orthorhombic Y3Al (space group Immm, orthorhombic) was studied in r²SCAN, where its electric field gradient (EFG) V_zz at aluminum nuclei equals 0.26 ×10²¹ V/m², its electric field gradient asymmetry η at the aluminum nucleus equals 0.62, its magnitude of e²qQ/h at the Al site equals 0.937 MHz and its highest pure quadrupole resonance frequency of aluminum equals 0.264 MHz.

YTaO4 (space group Cmc21) (+3% uniaxial strain along [001], other dimensions held) was studied in HSE06+BSE, where its lowest direct exciton binding energy equals 0.509 eV, its spectral position of the lowest-energy bright exciton equals 4.792 eV and its refractive index at 589 nm including excitonic effects equals 2.199.

The XPS Si 2p signal of triclinic CoNi7Si8 (space group P-1, triclinic) (reference: silicon, in space group 227) was studied in r²SCAN, where its E_B referred to the Fermi level equals 99.25 eV, its BE shift equals 0.46 eV, its initial-state term of the binding energy shift ΔE_B equals 0.77 eV and its core-level shift due to final-state effects equals -0.32 eV.

RbSb (space group P212121) was studied in r2SCAN+rVV10, where its E above hull equals 0.0 meV atom⁻¹, its crystal binding energy relative to isolated atoms equals 2.38 eV per atom, its volumetric mass density equals 4.11 g/cc and its formation energy per atom including spin-orbit coupling equals -0.569 eV per atom. As measured, it has a density of 4.08 g/cm³ (X-ray) and a formation enthalpy of -100 kJ/mol (298.15 K, National Bureau of Standards selected value).

Within HSE06, triclinic RbPCl3F (space group P1, triclinic) (remark: without LO-TO splitting) is found to have a highest Γ-point phonon frequency of 816 cm⁻¹.

Within r2SCAN+rVV10, fcc Cu(111) with an α-Ti3AlC2(0001) overlayer, coincidence cell 2 is found to have a work of interfacial separation of 4.18 J/m^2, a d_min (film–substrate) of 2.45 Å and a ΔΦ (Ti3AlC2 relative to Cu) of -0.0925 eV.

trigonal Na2SeF6 (space group P-31m, trigonal) was studied in r²SCAN, where its electron DOS effective mass equals 1.7 m₀, its effective density of states in the conduction band at 300 K equals 5.6e+19 cm⁻³, its ΔE to next CB equals 0.54 eV, its effective mass of a hole (m*_h) equals 4.2 m₀, its hole density-of-states effective mass equals 5.7 m₀ and its effective density of states in the valence band at 300 K equals 3.4e+20 cm⁻³.

tetragonal Sr2InBi5 (space group I4/mmm, tetragonal) was studied in r2SCAN+rVV10, where its interband imaginary permittivity ε″ at 3 eV equals 7.2 and its interband imaginary permittivity ε″ at 5 eV equals 5.3.

Within r²SCAN, Ba3Zn8Al3 (space group Immm) is found to have a mean Bader atomic volume of barium of 28.1 Å^3, a mean Bader atomic volume of zinc of 22.2 Å^3 and a mean Bader atomic volume of aluminum of 17.8 Å^3.

Within r2SCAN+rVV10, ε-Ni3N(0001) with a face-centered cubic Pt(110) overlayer is found to have a work of interfacial separation of 4.11 J/m^2, a d_min (film–substrate) of 2.35 Å and a ΔΦ (Pt relative to Ni3N) of 0.119 eV.

Within r2SCAN+U+rVV10, CsRb2CrCl6 (space group P21/c) is found to have a magnetization M of 0.30 μB/atom.

Electrons in the conduction band of orthorhombic GeSe2 (germanium diselenide) (space group Ibam, orthorhombic) was studied in r2SCAN with spin–orbit coupling, where its (PF/τ)_max (900 K, abs(S) ≥ 100 μV/K) equals 15 ×10¹⁰ W/(m K² s).

Within r²SCAN, tetragonal IrPd4In5 (space group P4/mmm, tetragonal) is found to have a nearest-neighbour Ir–In distance of 2.82 Å and a nearest-neighbour Pd–In distance of 2.82 Å.

The (131) surface of Pt7Cu5 (space group C2/m) was studied in r2SCAN+rVV10, where its surface energy per unit area equals 2.07 J/m^2.

Within r²SCAN, Pd15PtSn4 (space group P4/mmm) is found to have a reflectivity at 450 nm of 61 %, a reflectivity at 550 nm of 66 %, a reflectivity at 633 nm of 63 % and a reflectivity at 650 nm of 64 %.

the junction between GaAs1−xPx (x = 0.625) and AlP on Al0.5625Ga0.4375As(110) was studied in HSE06 with spin–orbit coupling, where its band offset CBM(AlP) − CBM(GaAs0.375P0.625) equals -0.322 eV, its band offset VBM(GaAs0.375P0.625) − VBM(AlP) equals 0.706 eV, its calculated band gap E_g of GaAs0.375P0.625 equals 1.657 eV and its calculated band gap E_g of AlP equals 2.041 eV.

triclinic C2H4CuN8O2 (space group P-1, triclinic) was studied in r2SCAN+rVV10, where its mean atomic volume equals 9.4 Å3/atom. In the lab, it shows a volume of 9.86 Å³/atom (173 K, diffraction).

Within r2SCAN+rVV10, rhombohedral Li5SrMgBi3 (space group R3m, rhombohedral) (temperature: 300) is found to have a max. principal κ_L (300 K, BTE, r2SCAN) of 1.80 W/(m·K), a κ_L (avg., isotopically pure, 300 K, r2SCAN-BTE) of 1.62 W/(m·K), a 4ph scattering rate Γ_4ph normalised by the total rate for heat-carrying modes at 300 K (BTE with r2SCAN force constants) of 23.5 %, a cutoff MFP giving half of the total lattice thermal conductivity at 300 K by the BTE with the r2SCAN meta-GGA of 29.5 nm, a BTE-calculated LTC along the a axis at 300 K using r2SCAN of 1.80 W/(m·K) and a b-axis lattice thermal conductivity at 300 K from the Boltzmann transport equation with r2SCAN of 1.80 W/(m·K).

triclinic CaSe4Br6 (space group P-1, triclinic) was studied in r2SCAN+rVV10, where its mean atomic volume equals 29.8 Å3/atom.

tetragonal TlBa2NpF8 (space group I-4m2, tetragonal) was studied in r²SCAN, where its magnetization M equals 0.00 μB/atom.

Within r²SCAN, orthorhombic CrO2 (chromium dioxide) (space group Pnma, orthorhombic) is found to have a magnetization M of 0.67 μB/atom. As measured, CrO2 (P42/mnm) has a saturation moment per atom of 0.67 μB (approximate).

Within r²SCAN, Sr2RhIrAl4 (space group Amm2) is found to have a bare intraband plasma frequency ħω_p of 4.18 eV, a minimum Drude plasma frequency over polarization directions of 2.13 eV, a lowest-energy plasmon of 13.60 eV, a LSPR quality factor −ε′/ε″ (λ = 633 nm) of 0.80, an α_s (opaque sample) of 41 % and a daylight transmittance of a 10 nm film of 49 %.

monoclinic W2O3I4 (space group C2/m, monoclinic) was studied in r2SCAN+D4, where its mean atomic volume equals 26.0 Å3/atom.

Within Eliashberg theory (on r2SCAN's linear response, with PBEsol's spin-orbit correction), trigonal LaMg2Sb2 (space group P-3m1, trigonal) is found to have an electron–phonon coupling constant times mean square phonon energy (r2SCAN, including any spin–orbit correction) of 66 meV² and a r2SCAN logarithmically averaged phonon energy ħω_log, with the spin-orbit coupling correction if any of 9.2 meV.